DFT results

Compound; Space group; System; Method; Remark; Calculated E_gap [eV]; lab value
Ca3GeO; Imma; on the lattice of Ca3SiO; CAM-B3LYP; -; 3.0; Ca3GeO (Imma): optical gap 0.8 eV (from a Tauc plot for a direct gap, at room temperature, by diffuse reflectance, on a pressed powder)
Al1 Zn3; #221; in the AlPd₃ lattice; rMS-RPBEl; -; 0.0; -
As32 Be8 Cd7 Hg1 Si16; #82; -; r²SCANh; -; 1.9; -
Pt5 Rh1; #123; -; HSE06; -; 0.0; -
Pd3 Pt3 Sc2; #47; -; r²SCAN; -; 0.0; -
Ga4TeSeS2; -; sheet, +1.5% uniaxial strain along a shortest lattice vector; HSE06+D3(BJ); -; 2.5; -
Ba6 S5 Te1; #12; -; evGW@r²SCAN; -; 3.6; -
F6 Si1 Sr1; #225; in the SrTiF₆ lattice; B3LYP; -; 8.9; -
Pb5Se6; C2/m; on the lattice of Sn5Se6; PBEsol; -; 0.0; -
K2 Pa1 Sc1 Se4; #10; -; HSE06; -; 0.0; -
Mo2CAs; Pmm2; -; PBEsol+DMFT; -; 0.0; -
Lu2 O5 Sr3 Te1; #123; -; HSE06; -; 3.1; -
C36 Mo1 Si35; #156; -; HSE06; -; 2.2; -
Cu3 Ni2 Pd2; #160; -; r²SCAN+rVV10; -; 0.0; -
Mo1 O6 Ta1 V1; #102; -; PBEsol; "not the ground state; doubtful"; 0.0; -
Ag1 K3 Se4; #71; -; HSE06; -; 0.1; -
Ge2 N3 P1; #4; -; HSE06; -; 1.4; -
Au2 K2 S4 Sn1; #2; based on the r²SCAN-rVV10 crystal structure; QSGW; -; 3.9; band gap 2.78 eV
α-MnS; #225; -; HSE06; -; 2.9; -
Nb2MoO6; P42/mnm; -; r²SCAN; -; 0.1; -
Ho4 O4 Se4 Ti1; #12; -; HSE06; 4f levels left out; 1.1; -
Pb2 Se3 Te2 Zn3; #160; -; vdW-DF-cx; -; 0.4; -
BaP2; Pc; -; HSE06; -; 1.1; -
Mn3 O8 Pt1; #166; -; HSE06; -; 2.6; -
Cd1 O4 Sn1 Zn2; #10; -; LDA; doubtful: the gap is so narrow that the bands may be crossed or inverted; 0.0; -
Al1 Ga1 In1 O6 Sc1; #146; -; DD-RSH-CAM; -; 5.5; -
half-Heusler ScAuSn; -; -; HSE06; -; 0.3; -
Mo1 Rb2 Se4; #62; -; HSE06; -; 1.6; -
Bi1 Sb2 Sn2; #166; -; r²SCAN+rVV10; -; 0.0; -
B1 K1 O8 P2 Zn1; #15; -; r²SCAN; -; 5.6; -
Pd2 Sn1 Y1; #225; 5 GPa; r²SCAN; -; 0.0; Pd2 Sn1 Y1 (Fm-3m) at ambient pressure: band gap 0 eV (a metal, no gap)
Cd1 Pb5 Se6 (010); #12; 6.4-Å-thick slab; HSE06; -; 0.2; -